First-principles data

SrLaTiO4 (I4mm, no. 107), double counting: following, kelvin: 600 by PBEsol+DMFT at 600 K -> magnetic-ion contribution to the states at the poorer edge of the DMFT gap (0 if there is no gap or a wide band sets it) 0.0 %, electronic heat capacity coefficient by DMFT 24.5 mJ/(mol K²)
Li3H2F (Cmc21, no. 36) by r²SCAN, harmonic -> ω_upper/ω_lower of the lowest phonon gap (r2SCAN, 1 if none) 1.24, r2SCAN ZPE 100.5 meV per atom, r²SCAN-calculated S_vib at 298 K 77.4 J/(mol K)
GeO2 (I41/amd, no. 141) by PET-OMAD-S (machine-learned potential) -> frequency of the lowest Γ-point optical mode (negative values denote imaginary frequencies) 191.3 cm-1, mean linear expansion coefficient α at 300 K 4.935 ×10⁻⁶ K⁻¹, mode-averaged Grüneisen parameter at T = 300 K 0.930, isobaric heat capacity at 300 K 53.22 J/(mol K), 298.15 K entropy 47.61 J/(mol K) [observed: GeO2 (amorphous): linear thermal expansion coefficient 6.9 10⁻⁶/K (298 K), Grüneisen parameter 0.2 (293 K); GeO2 (phase not stated): heat capacity 52.11 J/(mol K) (298.15 K), standard entropy 13.21 cal/(mol K) (298 K)]
ordered Cd0.5Zn0.5S (I-42d, no. 122) by PBEsol, harmonic -> ω_upper/ω_lower for the first phonon band gap (PBEsol, 1 if none) 1.35, ZPE (PBEsol) 35.9 meV per atom, phonon entropy at 298 K calculated with the PBEsol functional 65.6 J/(mol K)
CsCl-type CaPd (Pm-3m, no. 221) by PBEsol -> mean linear expansion coefficient α at 300 K 18.00 ×10⁻⁶ K⁻¹, mode-averaged Grüneisen parameter at T = 300 K 1.777, isobaric heat capacity at 300 K 50.02 J/(mol K), 298.15 K entropy 83.60 J/(mol K)
Mg2Ge3O6(OH)4 (P1, no. 1) by PBEsol, quasi-harmonic to first order, at constant pressure -> isobaric heat capacity Cp at 300 K (PBEsol) 283 J/(mol K)
zinc-blende InSb (F-43m) by PBEsol -> mean linear expansion coefficient α at 300 K 5.254 ×10⁻⁶ K⁻¹, mode-averaged Grüneisen parameter at T = 300 K 0.582, isobaric heat capacity at 300 K 48.50 J/(mol K), 298.15 K entropy 88.80 J/(mol K) [observed: linear thermal expansion coefficient 4.9 10⁻⁶/K (zincblende, 300 K), Grüneisen parameter 0.8, heat capacity 49.5 J/(mol K) (298.15 K), standard entropy 86 J/(mol K) (cubic)]
Sr4V3O10 (I4/mmm, no. 139) by PBEsol+DMFT at 600 K -> magnetic-ion contribution to the states at the poorer edge of the DMFT gap (0 if there is no gap or a wide band sets it) 0.0 %, electronic heat capacity coefficient by DMFT 61 mJ/(mol K²)
ordered AlSb0.5P0.5 (P-4m2, no. 115) by PBEsol -> mean linear expansion coefficient α at 300 K 3.624 ×10⁻⁶ K⁻¹, mode-averaged Grüneisen parameter at T = 300 K 0.495, isobaric heat capacity at 300 K 43.86 J/(mol K), 298.15 K entropy 54.96 J/(mol K)
Ca3PbTe4 (Pm-3m, no. 221) by PBEsol -> mean linear expansion coefficient α at 300 K 17.11 ×10⁻⁶ K⁻¹, mode-averaged Grüneisen parameter at T = 300 K 1.670, isobaric heat capacity at 300 K 199.44 J/(mol K), 298.15 K entropy 356.16 J/(mol K), Δn (ne − no) 0.000
Th3Pt3Sb4 (I-43d) by PBEsol, harmonic -> ω_upper/ω_lower for the first phonon band gap (PBEsol, 1 if none) 1, ZPE (PBEsol) 20.6 meV per atom, phonon entropy at 298 K calculated with the PBEsol functional 424 J/(mol K), isochoric heat capacity at T = 298 K from harmonic lattice dynamics (DFT-PBEsol) 243 J/(mol K)
breithauptite (NiSb) (P63/mmc, no. 194) by PET-OMAD-S (machine-learned potential) -> 298.15 K entropy 69.94 J/(mol K) [observed: standard entropy 78.3 J/(mol K) (γ, 298 K)]
LiHo2Al (Fm-3m) by PBEsol, quasi-harmonic to first order, at constant pressure -> isobaric heat capacity Cp at 300 K (PBEsol) 96.0 J/(mol K)
B1 LiBr by LDA -> mean linear expansion coefficient α at 300 K 38.63 ×10⁻⁶ K⁻¹, mode-averaged Grüneisen parameter at T = 300 K 1.875, isobaric heat capacity at 300 K 49.82 J/(mol K), 298.15 K entropy 69.10 J/(mol K) [observed: linear thermal expansion coefficient 49.8 10⁻⁶/K (300 K), Grüneisen parameter 1.7 (298 K, thermal expansion), heat capacity 12 cal/(mol K) (298 K), standard entropy 74.27 J/(mol K) (298.15 K)]
Ti2BC (P-3m1, no. 164) by r²SCAN, quasi-harmonic to first order, at constant pressure -> r2SCAN isobaric heat capacity at 300 K 69.2 J/(mol K)
CaAl2O4 (P-1, no. 2) by a learned potential, harmonic, on a structure that the potential relaxed and DFT didn't -> ω_upper/ω_lower of the lowest phonon gap (MLIP, 1 if none) 1, zero-point energy from a machine-learned potential 83.0 meV per atom, S_vib (298 K, MLIP) 111.3 J/(mol K) [observed: CaAl2O4 (orthorhombic): standard entropy 114 J/(mol K)]